We ran r2SCAN+rVV10 on BaSn$_{2}$Te$_{3}$ [P$\bar{3}$m1, no. 164] and found that its modulus of rigidity is 23.8 GPa, its modulus of elasticity in tension is 59.7 GPa, its Poisson's ratio is 0.25, its ρ$_{calc}$ is 5.89 g/cm^3, its bulk modulus (K) is 40.4 GPa and its universal anisotropy index A^U is 2.6.
We ran r2SCAN on Ca9In4 [I4/m] and found that its modulus of rigidity is 12.5 GPa, its modulus of elasticity in tension is 32.7 GPa, its Poisson's ratio is 0.31, its ρ$_{calc}$ is 3.17 g/cm^3 and its bulk modulus (K) is 28.3 GPa.
When YNi2P2 [I4/mmm] is calculated with r2SCAN, the modulus of rigidity is 91 GPa and the modulus of elasticity in tension is 229 GPa.
We ran r2SCAN+rVV10 on ZrSe$_{2}$S [P2$_{1}$/m, no. 11] and found that its modulus of rigidity is 25.6 GPa, its modulus of elasticity in tension is 63.3 GPa, its Poisson's ratio is 0.23, its ρ$_{calc}$ is 5.08 g/cm^3, its bulk modulus (K) is 35.8 GPa and its universal anisotropy index A^U is 1.3.
We ran r2SCAN on AcPtSb [P6$_{3}$/mmc, no. 194] and found that its modulus of rigidity is 33 GPa and its modulus of elasticity in tension is 88 GPa.
We ran r2SCAN+U on ZnFe4F12 [C2/m] and found that its modulus of rigidity is 38.5 GPa, its modulus of elasticity in tension is 97.0 GPa, its Poisson's ratio is 0.26, its ρ$_{calc}$ is 3.83 g/cm^3, its bulk modulus (K) is 65.3 GPa and its universal anisotropy index A^U is 0.74.
We ran r2SCAN on Sr$_{2}$Pt$_{2}$O$_{7}$ [Fd$\bar{3}$m, no. 227] and found that its modulus of rigidity is 69.7 GPa, its modulus of elasticity in tension is 182 GPa, its Poisson's ratio is 0.31, its ρ$_{calc}$ is 7.82 g/cm^3, its bulk modulus (K) is 157 GPa and its universal anisotropy index A^U is 0.20.
When C$_{26}$H$_{24}$N$_{2}$O$_{4}$ [P$\bar{1}$, no. 2] is calculated with r2SCAN+rVV10, the modulus of rigidity is 6.7 GPa, the modulus of elasticity in tension is 17.3 GPa, the Poisson's ratio is 0.28, the ρ$_{calc}$ is 1.42 g/cm^3, the bulk modulus (K) is 11.7 GPa and the universal anisotropy index A^U is 7.1.
When Cr3Mn2Ga2 [R-3m] is calculated with r2SCAN, the modulus of rigidity is 52.1 GPa, the modulus of elasticity in tension is 131 GPa, the Poisson's ratio is 0.26, the ρ$_{calc}$ is 6.79 g/cm^3, the bulk modulus (K) is 91.9 GPa and the universal anisotropy index A^U is 4.1.
When V$_{2}$RuRh [Amm2, no. 38] is calculated with r2SCAN, the modulus of rigidity is 95.8 GPa, the modulus of elasticity in tension is 254 GPa, the Poisson's ratio is 0.33, the ρ$_{calc}$ is 9.43 g/cm^3, the bulk modulus (K) is 245 GPa and the universal anisotropy index A^U is 0.17.
We ran r2SCAN+rVV10 on C$_{20}$H$_{17}$NO$_{8}$S$_{2}$ [P1, no. 1] and found that its modulus of rigidity is 3.5 GPa, its modulus of elasticity in tension is 9.5 GPa, its Poisson's ratio is 0.35, its ρ$_{calc}$ is 1.55 g/cm^3, its bulk modulus (K) is 10.0 GPa and its universal anisotropy index A^U is 8.7.
We ran r2SCAN on graphitic ZnO and found that its modulus of rigidity is 44.8 GPa, its modulus of elasticity in tension is 123 GPa, its Poisson's ratio is 0.37, its ρ$_{calc}$ is 5.97 g/cm^3, its bulk modulus (K) is 149 GPa and its universal anisotropy index A^U is 0.62. Experimentally, ZnO (P63mc) has a Young's modulus of 127 GPa, a Poisson's ratio of 0.36 (polycrystal, 298 K) and a bulk modulus of 143 GPa. Experimentally, ZnO (hexagonal (6mm), P63mc) has a density of 5.68 g/cm³ (single crystal). Experimentally, ZnO (zincite, P63mc) has a shear modulus of 44.2 GPa (polycrystal, 298 K, 99% dense, ultrasonic interferometry).
When Y$_{2}$RuIrZn [Imm2, no. 44] is calculated with r2SCAN, the modulus of rigidity is 39.3 GPa, the modulus of elasticity in tension is 106 GPa, the Poisson's ratio is 0.35, the ρ$_{calc}$ is 8.95 g/cm^3, the bulk modulus (K) is 117 GPa and the universal anisotropy index A^U is 0.56.
When BaCdPF [R$\bar{3}$m, no. 166] is calculated with r2SCAN, the modulus of rigidity is 32 GPa and the modulus of elasticity in tension is 80 GPa.
We ran r2SCAN on MgRuBi [P4/nmm, no. 129] and found that its modulus of rigidity is 36.9 GPa, its modulus of elasticity in tension is 95.8 GPa, its Poisson's ratio is 0.30, its ρ$_{calc}$ is 8.90 g/cm^3, its bulk modulus (K) is 78.1 GPa and its universal anisotropy index A^U is 1.8.
We ran r2SCAN on TaNi$_{3}$Pt$_{4}$ [I4/mmm, no. 139] and found that its modulus of rigidity is 103 GPa, its modulus of elasticity in tension is 270 GPa, its Poisson's ratio is 0.31, its ρ$_{calc}$ is 17.1 g/cm^3, its bulk modulus (K) is 238 GPa and its universal anisotropy index A^U is 0.41.